Calculated properties

Within r2SCAN+rVV10, PdSeO3 in P21/m is found to have a calculated band gap E_g of 1.38 eV. As measured, PdSeO3 (P21/m) has an optical gap of 2.71 eV (nanostructure, 2 layers, UV-vis absorption).
LiAlGe in P4/nmm was studied in WC, where its calculated band gap E_g equals 0.00 eV.